DFT results

We ran HSE06+D3 on WMo2Te6 [R3m] and found that its computed bandgap is 0.89 eV. When baddeleyite-type NbON [P21/c] is calculated with r2SCAN, the computed bandgap is 1.99 eV. Measurements on NbON (P21/c) find an optical gap of 2.1 eV (at an unstated temperature, on a film). We ran HSE06 on α-HC(NH2)2SnI3 [Amm2] and found that its computed bandgap is 1.24 eV. When orthorhombic LiBS2 [Pna21] is calculated with PBE, the computed bandgap is 3.40 eV. We ran HSE06 on cubic magnesium silicide (Mg2Si) [Fm-3m] and found that its computed bandgap is 0.57 eV. Measurements on it find a band gap of 0.77 eV (antifluorite, 0 K). When BaSiO3 [R-3m] is calculated with DD-r2SCANH with spin-orbit coupling, the computed bandgap is 6.86 eV. We ran r2SCAN on orthorhombic strontium silicide (SrSi6) [Cmcm] and found that its computed bandgap is 0.00 eV. We ran r2SCAN+rVV10 on BaHfBr6 [P-1] and found that its computed bandgap is 2.81 eV. When monoclinic HBO2 [P21] is calculated with PBEsol, the computed bandgap is 7.13 eV. We ran r2SCAN on tetragonal barium calcium silicide (BaCa2Si) [I4/mcm] and found that its computed bandgap is 0.00 eV. When trigonal Sc-Rh-Au compound Sc3Rh2Au [P-3m1] is calculated with LDA (VWN), the computed bandgap is 0.00 eV. We ran HSE06 on cubic SrHfO3 [Pm-3m] and found that its computed bandgap is 5.36 eV. In experiments on it, the band gap is 6.1 eV (cubic perovskite). When monoclinic rubidium niobium vanadium oxide (Rb2NbVO6) [C2/m] is calculated with HSE06, the computed bandgap is 4.60 eV. When rhombohedral zinc aluminum zirconium nitride (ZnAl3ZrN5) [R3m] is calculated with HSE06, the computed bandgap is 3.12 eV. We ran r2SCAN+D3(BJ) on B1 LiF (pressurized to 10 GPa) and found that its computed bandgap is 11.23 eV. Experimentally, LiF (Fm-3m) at ambient pressure has a band gap of 13.7 eV (single crystal, direct). When CdPbF4 [P4/mmm] is calculated with PBEsol, the computed bandgap is 2.87 eV.